Within HSE06 hybrid DFT, NeArAs₄O₆ (P6/mmm) is found to have a computed electronic band gap of 4.60 eV.

Hf₂Ti₃Mo₃N₈ (Pm) was studied in r2SCAN meta-GGA, where its computed electronic band gap equals 0.00 eV.

K3Sb (P63/mmc) was studied in PBE0, where its computed electronic band gap equals 1.50 eV. Measurements on it find a band gap of 1.1 eV (hexagonal, Na3As type, n-type).

Within r2SCAN+rVV10, RbOH (R3m) is found to have a computed electronic band gap of 3.95 eV.

Within HSE06 hybrid DFT, Li6NBrCl2 (C2/m) is found to have a computed electronic band gap of 3.67 eV.

Cr₂MoCN₂ (Amm2) (at 4 gigapascals) was studied in DFT (PBEsol), where its computed electronic band gap equals 0.00 eV.

Within HSE06 hybrid DFT, a sheet of VCrI6 (remark: doubtful: the run may have ended in a false, metastable or unconverged electronic or spin state) is found to have a computed electronic band gap of 0.00 eV.

Within HSE06 hybrid DFT, WTeO₆ (R-3) is found to have a computed electronic band gap of 3.45 eV.

rock-salt SrTe (Fm-3m) was studied in HSEsol, where its computed electronic band gap equals 2.30 eV. Experimentally, SrTe (Fm-3m) has a smallest direct gap of 3.6 eV (optical spectroscopy).

Within DFT (PBE), La₂CeO₄Te (P4/mmm) is found to have a computed electronic band gap of 0.14 eV.

InAl₂P₂As (I-4m2) was studied in PBEsol+D3, where its computed electronic band gap equals 1.44 eV.

Within HSE06 hybrid DFT, Tl5BiO4 (C2/m) is found to have a computed electronic band gap of 0.00 eV.